Computed values

When Cr₂NRh (P6̄m2) is calculated with DFT-r2SCAN, the log-log slope of magnetic moment versus volume is 1.24 and the hydrostatic bulk modulus is 205 GPa.
We ran DFT-PBEsol on 3R-AgAlO₂ (+2.4% biaxial strain parallel to (101̄0)) (remark: without LO-TO splitting) and found that its maximum zone-center phonon frequency (no LO-TO splitting) is 648 cm^-1. As measured, unstrained AgAlO2 (3-layer polytype, R-3m) has a highest zone-centre phonon of 711 cm⁻¹ (powder, Raman).
We ran r2SCAN+SOC on electrons in TaAs2 (C2/m) (remark: The undoped crystal's own electrons and holes change the coefficient by 10 μV/K or more up to 10²⁰ per cm³ at 300 K, up to 10²⁰ at 600 K and up to 10²⁰ at 900 K, and the second set's often at heavier doping and lower temperature too. Those values, of which some even have their sign reversed, hang on the overlap, and on giving electrons and holes the same relaxation time. r2SCAN can close a real gap. HSE06 gives these bands no gap) and found that its (S²σ/τ)_max at T = 300 K is 8.0 ×10¹⁰ W/(m K² s), its (S²σ/τ)_max at T = 600 K is 23 ×10¹⁰ W/(m K² s) and its (S²σ/τ)_max at T = 900 K is 35 ×10¹⁰ W/(m K² s).
When Ca₂Ga₂Si₂Sr (Immm) is calculated with DFT-r2SCAN, the magnitude of e²qQ/h at the Ca site is 0.468 MHz, the highest-frequency Ca NQR line is 0.095 MHz, the electric field gradient V_zz at Ga is 2.31 ×10²¹ V/m², the electric field gradient asymmetry η at the gallium nucleus is 0.44, the magnitude of e²qQ/h at the Ga site is 9.54 MHz and the highest-frequency Ga NQR line is 4.92 MHz.
When Re (0001) on BaWO₄ (001) is calculated with r2SCAN+rVV10 with HSE06 band edges, the barrier height Φ_Bn is 2.02 eV.
We ran r2SCAN+rVV10 shifted to the HSE06 gap on C₁₅H₁₇N₃O₂ (P2₁) and found that its refractive index for 589 nm light polarised at an angle of 17° to the a-axis is 1.63, its refractive index along the b axis at 589 nm is 1.80 and its refractive index at 589 nm at 13° to the c axis is 1.91.
When CuInSe₂ (110) with an InGaP₂ (100) [zincblende (110)] overlayer is calculated with r2SCAN+rVV10 with HSE06 band edges (remark: not checked against measurements), the barrier height for holes going from InGaP₂ to CuInSe₂ is -0.16 eV and the barrier height for electrons going from CuInSe₂ to InGaP₂ is 0.87 eV.
When CoNiZn2 (P4/mmm) is calculated with SOGGA, the minimum optical phonon frequency ω_min at the Γ point (imaginary modes negative) is 85.01 cm^-1.
When ScZr₂ (Cmcm) is calculated with DFT-r2SCAN, the average volume per atom is 23.7 Å³/atom.
When NiMnS4 (Imma) is calculated with DFT-r2SCAN, the formation energy is -0.53 eV per atom.
When Sr2ZnUO6 (P21/c) is calculated with DFT-HSE06, the optical permittivity ε_opt is 3.97, the real part of the refractive index is 1.99, the birefringence Δn is 0.015, the below-bandgap Fresnel reflectance is 0.110 and the high-frequency polarizability α_∞ is 16.5 Å³ per formula unit.
We ran DFT-r2SCAN on AgF₄Fr₃ (Immm) and found that its Ag–F nearest-neighbor distance is 2.33 Å and its Fr–F nearest-neighbor distance is 3.02 Å.
We ran DFT-r2SCAN on F₂KMg₂NaO₁₀Si₄ (C2/m) and found that its calculated band gap is 6.14 eV.
We ran r2SCAN+rVV10 on Ag₃CeI₈ (R3̄m) and found that its average volume per atom is 35.5 Å³/atom.
We ran DFT-r2SCAN on GaZrN2 (C2/m) (remark: doubtful: the k-mesh, or the interpolation on it, may be too coarse) and found that its highest zone-center phonon frequency of the computed cell is 579.8 cm^-1.
We ran HSE06+BSE on C₂Mg (C2/m) and found that its binding energy of the first direct exciton is 0.867 eV, its energy of the lowest optically active exciton is 4.313 eV and its refractive index n at 589 nm with electron-hole interaction is 2.214.
When alpha-Fe₂O₃ (R3̄c) (sheared by +2.25% between the [112̄0] and [0001] axes) is calculated with DFT-r2SCAN, the net spin moment is 2.00 Bohr magnetons per atom. Measurements on unstrained Fe2O3 (α (hematite), R-3c) find a saturation moment per atom of 0.002 μB (in a saturating field, along perpendicular to [111], weak ferromagnetic moment of canted antiferromagnet).
When electrons in Ag3Sc(AsO4)2 (C2/m) is calculated with HSE06+SOC, the S (900 K, doping 1e+18 cm⁻³) is -518 μV K⁻¹, the S (900 K, doping 1e+19 cm⁻³) is -322 μV K⁻¹ and the S (900 K, doping 1e+20 cm⁻³) is -144 μV K⁻¹.
When P6/mmm YCo5(10-10) on R-3 CaPdF6(01-12) is calculated with r2SCAN+rVV10, the smallest cross-interface atomic separation is 1.99 Å and the interfacial dipole shift is -3.24 eV.
When CaCu5-type SrCu5 (P6/mmm) is calculated with DFT-r2SCAN, the electric field gradient V_zz at Sr is 6.89 ×10²¹ V/m², the electric field gradient asymmetry η at the strontium nucleus is 0.00, the magnitude of e²qQ/h at the Sr site is 50.8 MHz and the highest-frequency Sr NQR line is 8.47 MHz.
We ran DFT-r2SCAN on Cu₃S₂Tl (P3̄m1) and found that its calculated band gap is 0.96 eV.
We ran r2SCAN+rVV10 on B₂Br₈CsLi (R3̄) and found that its formation energy is -1.02 eV per atom.
When full-Heusler AlCo₂Cr (-1% biaxial strain parallel to (001)) is calculated with DFT-PBEsol, the minimum optical phonon frequency ω_min at the Γ point (imaginary modes negative) is 232.6 cm^-1.
We ran DFT-r2SCAN on H₁₀Mg₃Sr₂ (C2/m) and found that its energy above hull (E_hull) is 1 meV atom⁻¹, its E_coh per atom is 2.58 eV per atom and its calculated density is 2.50 g/cm3.
When In0.625Al0.375As/InP on GaAs0.1875Sb0.8125(110) is calculated with HSE06+SOC, the barrier height for electrons going from In₀.₆₂₅Al₀.₃₇₅As to InP is -0.076 eV, the barrier height for holes going from In₀.₆₂₅Al₀.₃₇₅As to InP is 0.207 eV, the calculated band gap E_g of In₀.₆₂₅Al₀.₃₇₅As is 0.896 eV and the calculated band gap E_g of InP is 1.027 eV.
We ran r2SCAN+rVV10 on Bi₄Se₁₂Si₃ (I4̄3d) and found that its formation energy is -0.29 eV per atom.
When C₃Cl₃N₃ (C2/c) (at 8 GPa) is calculated with r2SCAN+D4, the calculated direct gap E_g,dir is 3.791 eV.
We ran PET-MAD-S 1.6 (machine-learned potential) on C₅Si₄W (R3m) and found that its bulk elastic modulus is 219 GPa.
We ran r2SCAN+rVV10 on K3AsS3 (P213) and found that its calculated band gap is 2.94 eV.
We ran DD-r2SCANH+SOC on CsO (Cmce) and found that its calculated band gap is 4.83 eV.
When electron transport in cubic perovskite AlNdO₃ (Pm3̄m) is calculated with DFT-HSE06, the S (300 K, doping 1e+18 cm⁻³) is -437 μV K⁻¹, the S (300 K, doping 1e+19 cm⁻³) is -244 μV K⁻¹ and the S (300 K, doping 1e+20 cm⁻³) is -86 μV K⁻¹.
When FeMgMoO₄ (Imma) (double counting: following, kelvin: 600) is calculated with r2SCAN+DMFT at 600 K, paramagnetic, the largest long-lived local moment of the paramagnet along a single axis from dynamical mean-field theory is 4.75 μB.